{"compound": "Ca-Y-Cu compound CaYCu3", "space_group": "#63", "method": "r2SCAN", "volume [Å^3/atom]": 20.4}
{"compound": "Ag-Co compound AgCo4", "space_group": "#87", "system": "biaxially strained by +3% in the (001) plane, cell otherwise fixed", "method": "PBEsol", "N(E) within ~0.2 eV of EF [states/eV per atom]": 1.041, "DOS spin polarization near EF [%]": -69.52, "maximum site-projected spin moment [μ_B]": 1.702, "MCA energy (positive for easy-axis anisotropy) [meV per atom]": 0.037, "Ku [MJ/m³]": 0.477, "orbital moment of the most magnetic element [μ_B]": 0.091}
{"compound": "cesium cadmium hafnium fluoride (CsCdHfF7)", "space_group": "#63", "method": "r2SCAN", "shortest Hf–F distance [Å]": 2.02, "shortest Cd–F distance [Å]": 2.22, "shortest Cs–F distance [Å]": 3.03}
{"compound": "Mo2NbSi2", "space_group": "P4/mbm", "method": "PBEsol", "lowest zone-center optical phonon frequency (negative if imaginary) [cm^-1]": -94.53}
{"compound": "titanium nickel antimonide (Ti2Ni2Sb)", "space_group": "#127", "method": "r2SCAN", "B0 [GPa]": 153}
{"compound": "Zr-Au-Al compound Zr2AuAl2", "space_group": "#12", "method": "r2SCAN", "elastic modulus c11 [GPa]": 231, "elastic modulus c12 [GPa]": 99.8, "elastic modulus c13 [GPa]": 74.5, "elastic modulus c22 [GPa]": 179, "elastic modulus c23 [GPa]": 99.4, "elastic modulus c33 [GPa]": 187}
{"compound": "Sc-Mn-Zn compound Sc4MnZn3", "space_group": "#123", "method": "r2SCAN", "shortest Sc–Zn distance [Å]": 2.89, "shortest Sc–Mn distance [Å]": 2.91}
{"compound": "ordered Cs0.5Li0.5CdCl3", "space_group": "#15", "method": "r²SCAN+rVV10", "ΔE_hull [meV per atom]": 116, "E_coh [eV atom⁻¹]": 2.96, "crystallographic density Dx [g cm⁻³]": 2.95}
{"compound": "Ca-Ag-Sn compound CaAgSn3", "space_group": "#8", "method": "r2SCAN", "electric field gradient Vzz at Ca [×10²¹ V/m²]": 1.29, "quadrupole asymmetry parameter for calcium": 0.28, "magnitude of the Ca quadrupole coupling constant [MHz]": 1.27, "frequency of the uppermost Ca NQR line [MHz]": 0.270, "electric field gradient Vzz at Ag [×10²¹ V/m²]": -4.88, "quadrupole asymmetry parameter for silver": 0.81}
{"compound": "indium molybdenum oxide (InMoO4)", "space_group": "#164", "method": "HSE06", "calculated band gap Eg [eV]": 4.09}
{"compound": "MnCr2GeN", "space_group": "#140", "method": "r2SCAN", "shear modulus of elasticity [GPa]": 69.3, "E [GPa]": 174, "negative ratio of transverse to axial strain": 0.26, "crystallographic density Dx [g cm⁻³]": 6.81, "bulk modulus of elasticity [GPa]": 119, "universal elastic anisotropy index": 0.94}
{"compound": "Er2Na2B2TeO10", "space_group": "#14", "system": "at a temperature of 300 K", "method": "r2SCAN", "size of cubic forces relative to harmonic forces in per cent for classical thermal motion": 14, "% of heat-carrying phonon scattering from 4ph processes": 9, "Wigner coherence term as a percentage of total κL": 10}
{"compound": "InAgGeTe4", "space_group": "#82", "system": "at a temperature of 300 K", "method": "r²SCAN+rVV10", "phonon frequency below which 50% of the heat is carried for a grain size of 100 nm [cm^-1]": 31, "phonon frequency below which 90% of the heat is carried for a grain size of 100 nm [cm^-1]": 54}
{"compound": "P6/mmm ScB2(10-11) on Pnma Rb2ZnCl4(010)", "method": "r²SCAN+rVV10", "shortest nearest-neighbor distance across the interface [Å]": 2.07, "interface dipole [eV]": 0.723}
{"compound": "Mo(110) on ZrO2(−111) (baddeleyite structure)", "method": "r²SCAN+rVV10", "remark": "this method failed a lab check: a work of adhesion's change between two substrates", "interfacial cleavage energy [J m-2]": 1.81, "work of adhesion (lesser of the work of separation and twice the metal surface energy) [J m-2]": 1.81, "angle of contact [deg]": 117}
{"compound": "Y3GaO6(110) with a TeO3(01-12) overlayer", "method": "r²SCAN+rVV10 with HSE06 band edges", "Ev(TeO3) - Ev(Y3GaO6) [eV]": -1.77, "Ec(TeO3) - Ec(Y3GaO6) [eV]": -4.06}
{"compound": "Sr2LaAg2", "space_group": "P4/mbm", "method": "r2SCAN", "volume [Å^3/atom]": 33.1}
{"compound": "half-Heusler PtTiGe", "system": "+2.4% shear, axes [001] and [110]", "method": "DD-r²SCANH", "calculated minimum vertical band gap [eV]": 2.269}
{"compound": "Cu3Au3Ti2ZrHf3", "space_group": "#35", "method": "vdW-DF-cx", "N(E) within ~0.4 eV of EF [states/eV per atom]": 0.558}
{"compound": "LiClO4", "space_group": "#62", "method": "PET-MAD (a learned potential that was trained on r²SCAN), at its own relaxed structure and not DFT's", "volume [Å^3/atom]": 11.7, "measured": "volume = 12.05 Å³/atom (diffraction)"}
{"compound": "Pd-Au-Sn compound Pd3AuSn", "space_group": "#15", "system": "(001) face, t_film = 6.9 Å", "method": "PBEsol", "work function φ [eV]": 4.94}
{"compound": "yttrium phosphide (YP2)", "space_group": "#14", "method": "r2SCAN", "interband transition threshold [eV]": 0.99, "percentage of solar radiation absorbed by an opaque slab [%]": 58, "luminous transmittance of a 10 nm thick film [%]": 32, "width of the hyperbolic region [eV]": 0.00, "absorptive part ε2 of the interband dielectric function averaged from 800 to 2500 nm": 2.6}
{"compound": "ordered Hg0.25Cd0.5Zn0.25O", "space_group": "#156", "method": "r2SCAN", "volume [Å^3/atom]": 14.3}
{"compound": "lanthanum arsenide (LaAs2)", "space_group": "#14", "method": "r²SCAN+SOC", "remark": "The undoped crystal's own electrons and holes change the coefficient by 10 μV/K or more up to 10¹⁸ per cm³ at 300 K, up to 10¹⁹ at 600 K and up to 10²⁰ at 900 K, and the second set's often at heavier doping and lower temperature too. Those values, of which some even have their sign reversed, hang on the gap, and on giving electrons and holes the same relaxation time. r2SCAN usually makes a gap too narrow. HSE06 gives these bands a gap of 0.37 eV", "intrinsic conductivity per unit relaxation time (σ/τ) along the best-conducting principal axis at T = 300 K [×10¹⁸ per Ω m s]": 0.015, "intrinsic conductivity per unit relaxation time (σ/τ) along the best-conducting principal axis at T = 600 K [×10¹⁸ per Ω m s]": 0.63, "intrinsic conductivity per unit relaxation time (σ/τ) along the best-conducting principal axis at T = 900 K [×10¹⁸ per Ω m s]": 2.7, "undoped conductivity-to-relaxation-time ratio in the second most conductive principal direction at 300 K [×10¹⁸ per Ω m s]": 0.010, "undoped conductivity-to-relaxation-time ratio in the second most conductive principal direction at 600 K [×10¹⁸ per Ω m s]": 0.43, "undoped conductivity-to-relaxation-time ratio in the second most conductive principal direction at 900 K [×10¹⁸ per Ω m s]": 1.9}
{"compound": "CdZnSi2P4", "space_group": "I-4", "method": "HSE06", "highest principal lattice thermal conductivity at 300 K from the Peierls–Boltzmann equation with the HSE06 hybrid functional [W/m·K]": 16.40}
{"compound": "strontium molybdenum nitride (Sr5Mo2N7)", "space_group": "#2", "system": "C-on-N substitution, 2i Wyckoff site with reduced coordinates (0.03, 0.55, 0.82)", "method": "r²SCAN with HSE06 band edges", "number of unpaired spins in charge state 0": 1, "number of unpaired spins in charge state -1": 0.00}
{"compound": "Al3Te2Se2", "space_group": "#12", "method": "r2SCAN", "N(E) within ~0.2 eV of EF [states/eV per atom]": 0.214}
{"compound": "Sr-Sc-Pt compound SrScPt2", "space_group": "#166", "method": "r2SCAN", "absorptive part of the interband relative permittivity at 0.5 eV": 31, "absorptive part of the interband relative permittivity at 0.75 eV": 27, "absorptive part of the interband relative permittivity at 1 eV": 24, "absorptive part of the interband relative permittivity at 1.25 eV": 17, "absorptive part of the interband relative permittivity at 1.5 eV": 23, "absorptive part of the interband relative permittivity at 2 eV": 20}
{"compound": "hafnium zinc nitride (Hf3Zn3N)", "space_group": "#227", "system": "at a temperature of 600 K", "method": "r2SCAN", "remark": "metallic, and in good metals electrons carry most of the heat; the lattice part leaves out scattering by electrons, so may be too high", "lattice thermal conductivity [W/m·K]": 2.3, "isotopically pure κph [W/m·K]": 2.4, "κL at 100 nm grain size [W/m·K]": 1.9, "lattice contribution to the thermal diffusivity [mm²/s]": 0.88, "constant-volume heat capacity [MJ/(m³ K)]": 2.66, "heat-capacity-weighted anharmonic linewidth (% of frequency)": 1.8}
{"compound": "rubidium potassium thallium bromide (RbK2TlBr6)", "space_group": "#146", "method": "r²SCAN+rVV10", "6p-projected electron count per Tl site in the occupied bands": 1.4, "4p-projected electron count per Br site in the occupied bands": 5.5, "occupied Br 4p band centre relative to the VBM [eV]": -0.66}
{"compound": "Cr2P", "space_group": "P-62m", "method": "r2SCAN", "B0 [GPa]": 108}
{"compound": "Rb2MgPa2Se6", "space_group": "C2/m", "method": "r²SCAN+rVV10", "magnetization M [μB per atom]": 0.00}